DFT (LDA) gives Ca$_{2}$H$_{2}$Br [P-3m1, trigonal] a formation energy of -1.1 eV/atom.
DFT-r2SCAN predicts that LuRhO$_{3}$ [Pnma, orthorhombic] has a formation energy of -2.4 eV/atom. Experiment gives LuRhO3 (Pnma) a formation enthalpy of -1180 kJ/mol (at 298 K, by a solid-electrolyte electrochemical cell).
DFT-r2SCAN predicts that BaLaCd$_{2}$Ge$_{2}$ [P-3m1, trigonal] has a formation energy of -0.6 eV/atom.
r2SCAN+rVV10 predicts that LiDyS$_{2}$ [R-3m, rhombohedral] has a formation energy of -2.1 eV/atom.
DFT-r2SCAN predicts that Ba$_{2}$SrZr$_{2}$SnO$_{9}$ [Cmmm, orthorhombic] has a formation energy of -3.2 eV/atom.
SCAN gives Hf$_{2}$NbCN$_{2}$ [I4mm, tetragonal] (remark: doubtful: it includes the strain energy of another functional's geometry) a formation energy of -1.4 eV/atom.
DFT-r2SCAN predicts that Li$_{2}$OsIr$_{3}$ [P6$_{3}$/mmc, hexagonal] has a formation energy of -0.1 eV/atom.
PBEsol+D3 predicts that GeSSe [P3m1, trigonal] has a formation energy of -0.3 eV/atom.
r2SCAN+U predicts that TaMoCl$_{7}$ [P4$_{2}$/mmc, tetragonal] has a formation energy of -1.4 eV/atom.
DFT-r2SCAN gives Eu$_{2}$NBr [P-3m1, trigonal] a formation energy of -1.6 eV/atom.
r2SCANh gives Mg$_{3}$Zn$_{2}$As$_{2}$Te$_{2}$ [P-4m2, tetragonal] a formation energy of -0.7 eV/atom.
DFT-r2SCAN predicts that MnAs [Pnma, orthorhombic] (remark: doubtful: it includes the strain energy of another functional's geometry) has a formation energy of -0.3 eV/atom. When MnAs (NiAs type, P63/mmc) is measured, the formation enthalpy is -57.7 kJ/mol, or -0.299 eV/atom (298 K).
r2SCAN+U predicts that Rb$_{2}$FeAuF$_{6}$ [Fm-3m, cubic] has a formation energy of -2.4 eV/atom.
DFT-r2SCAN predicts that Sc$_{3}$Al$_{2}$N$_{4}$ [P-3m1, trigonal] has a formation energy of -1.7 eV/atom.
DFT-PBEsol predicts that BaGaAl3 [I4mm] has a formation energy of -0.3 eV/atom.
DFT-r2SCAN gives CaPt(CN)$_{2}$ [R-3m, rhombohedral] a formation energy of -0.4 eV/atom.
DFT-r2SCAN gives Na$_{2}$CO$_{3}$ [C2/c, monoclinic] a formation energy of -1.8 eV/atom. In experiments on Na2CO3 (C2/m), the formation enthalpy is -1131 kJ/mol (298 K).
r2SCAN+rVV10 predicts that CaLa2Se4 [I-42d] has a formation energy of -2.3 eV/atom.
DFT-PBE predicts that CsICl$_{4}$ [I4/mcm, tetragonal] has a formation energy of -0.9 eV/atom.
DFT-r2SCAN predicts that Y$_{4}$Fe$_{3}$PdO$_{12}$ [P2$_{1}$/c, monoclinic] has a formation energy of -2.6 eV/atom.
r2SCAN+rVV10 predicts that PbCrO$_{3}$ [R-3, rhombohedral] has a formation energy of -1.8 eV/atom.
DFT-r2SCAN gives NaLiSb$_{2}$O$_{4}$ [P-1, triclinic] a formation energy of -1.7 eV/atom.
DFT-r2SCAN gives ReMnRh$_{3}$ [I4mm, tetragonal] a formation energy of -0.2 eV/atom.
r2SCAN+rVV10 gives SrLaON [I4$_{1}$md, tetragonal] a formation energy of -2.3 eV/atom.
DFT-r2SCAN predicts that V$_{6}$Au$_{4}$Al$_{2}$C$_{3}$ [R-3m, rhombohedral] has a formation energy of -0.4 eV/atom.
DFT-r2SCAN gives Y$_{4}$NiCu$_{3}$Si$_{4}$ [P6$_{3}$/mmc, hexagonal] a formation energy of -0.8 eV/atom.
DFT-r2SCAN gives TaV$_{2}$Os [F-43m, cubic] a formation energy of -0.4 eV/atom.
r2SCAN+rVV10 gives NaLaYb$_{2}$O$_{4}$ [I4/mmm, tetragonal] a formation energy of -3.1 eV/atom.
DFT-r2SCAN gives UB$_{2}$N$_{4}$ [C222, orthorhombic] a formation energy of -1.0 eV/atom.
DFT-r2SCAN predicts that PdAg$_{2}$ [I4/mmm, tetragonal] has a formation energy of -0.1 eV/atom.
vdW-DF-C09 predicts that In2GaP2As [I-4m2] has a formation energy of -0.2 eV/atom.
DFT-r2SCAN gives MgPdSn [Pnma, orthorhombic] a formation energy of -0.5 eV/atom.